DFT results

Nb2Rh2GaSb (space group I-42d); r2SCAN meta-GGA; largest thickness-shear coupling k² 1.0 %; max. e31,f (clamped film) 0.53 C/m2; maximum energy harvesting figure of merit 1.0 GPa
Cs2HgBr4 (space group Pnma); r²SCAN+rVV10; Cs 5p PDOS per atom integrated over occupied states 6.0; cesium 5p band centre (filled states only, valence band top at zero) -6.85 eV; Hg 5d PDOS per atom integrated over occupied states 10; mercury 5d band centre (filled states only, valence band top at zero) -5.61 eV; Br 4p PDOS per atom integrated over occupied states 5.6; bromine 4p band centre (filled states only, valence band top at zero) -1.15 eV
AgCu (space group R-3m), -0.75% uniaxial strain along [0001]; r2SCAN meta-GGA; density of states N(E) averaged over approximately EF ± 0.2 eV 0.273 states/eV per atom; avg. Fermi velocity vF 12.82 10⁵ m/s; strain energy 0.428 meV atom⁻¹; tension-positive uniaxial stress -1.221 GPa
LaMoN₃ (space group No. 161); r2SCAN meta-GGA; dNN(Mo–N) 1.85 Å; dNN(La–N) 2.57 Å
GeSi3 (space group I-42d), -3% uniaxial strain along [100]; r2SCAN meta-GGA; lowest zone-center optical phonon frequency (negative if imaginary) 121.3 cm^-1
Ca2MnIr3 (space group R-3m); r2SCAN meta-GGA; net spin moment 0.0 Bohr magnetons per atom
Nb₂S₄Ti (space group No. 58), double counting: fixed, bands: pbesol, kelvin: 600; PBEsol+DMFT at 600 K with a fixed double counting; DMFT magnetic-ion character of the band-edge states (lesser of the two edge values, 0 if there is no gap or a broad band defines it) 0.00 %
Pr₂O₂S (praseodymium oxysulfide) (space group No. 164); r2SCAN meta-GGA; formation enthalpy -3.3 eV/atom [experimental value: formation enthalpy -1743 kJ/mol (powder, average of compiled experimental values)]